Crystal; Symmetry; System; Theory; Remark; Result; lab value
rock salt GaN(110) surface; No. 225; 10.5 Å film; HSE06; -; calculated smallest direct gap 0.847 eV; bulk GaN (wurtzite, P63mc): band gap = 3.4 eV (optical)
film of Al5C3N(0001) on cubic germanium telluride (111), lattice match 2; -; -; r2SCAN+rVV10; -; "work of separation 0.484 J/m²; shortest distance across 2.71 Å; interface dipole -0.642 eV"; -
orthorhombic CaTiO3; No. 74; -; r2SCAN; -; "elastic constant (C11) 342 GPa; elastic constant (C12) 89.8 GPa; elastic constant (C13) 126 GPa; elastic constant (C22) 348 GPa; elastic constant (C23) 113 GPa; elastic constant (C33) 389 GPa"; -
triclinic C5H4CdN10; No. 2; -; r2SCAN+rVV10 shifted to the HSE06 gap; -; "refractive index at long wavelengths 1.88; electronic permittivity 3.55; refractive index at 589 nm 1.94; birefringence at long wavelengths 0.651; birefringence at 589 nm 0.718; Abbe number 21"; -
orthorhombic Y7AlS5; No. 63; -; r2SCAN; -; volume 22.9 Å³/atom; -
tetragonal LaMg2GaSn; No. 107; -; r2SCAN; -; "reflectance (450 nm) 53 %; reflectance (550 nm) 51 %; reflectance (633 nm) 53 %; reflectance (650 nm) 53 %"; -
rhombohedral ordered Rb0.75Li0.25Cl; No. 167; -; r2SCAN+rVV10; -; "shear modulus 10 GPa; Young's modulus 25 GPa"; -
Cs2PS4; P21/m; -; r2SCAN+rVV10; -; volume 35.0 Å³/atom; -
rhombohedral CaAsS3; No. 148; on the lattice of CaPS3; rev-vdW-DF2; -; mean electron mass 0.77 m_e; -
trigonal Ca2NiMnO6; No. 149; -; r2SCAN+U; -; "highest phonon frequency 694 cm-1; mean phonon frequency 386 cm-1; Debye temperature of the mean phonon frequency 741 K; widest phonon gap 0 cm-1; zero point energy 71.9 meV/atom; isochoric specific heat at 298 K 0.636 J/(g K)"; -
orthorhombic Mn2CoB2; No. 65; -; HSE06; -; energy of formation -0.22 eV/atom; -
monoclinic Sr2Sc3Bi4; No. 14; -; r2SCAN+rVV10; -; "magnetisation 0.045 T; spin polarisation at Fermi level 95 %"; -
LiAgSnCl4; Imma; -; r2SCAN+rVV10; -; "energy above hull 63 meV/atom; cohesive energy 3.19 eV/atom; density 3.61 g/cm³; formation energy with spin-orbit coupling -1.253 eV/atom"; -
orthorhombic Ca2Pd2Ag; No. 71; -; r2SCAN; without LO-TO splitting; top optical phonon 216 cm-1; -
GaNbO4; I-4; -; r2SCAN; doubtful; mean electron mass 0.81 m_e; -
hexagonal Co7B3; No. 186; -; r2SCAN; -; "elastic constant (C11) 392 GPa; elastic constant (C12) 176 GPa; elastic constant (C13) 189 GPa; elastic constant (C33) 373 GPa; elastic constant (C44) 125 GPa"; -